Compound  Theory  Volume [Å³ per atom]  measured
simple cubic BaBiO₃  DFT-PBE  17.2  BaBiO3 (C2/m): volume = 16.35 Å³/atom (diffraction)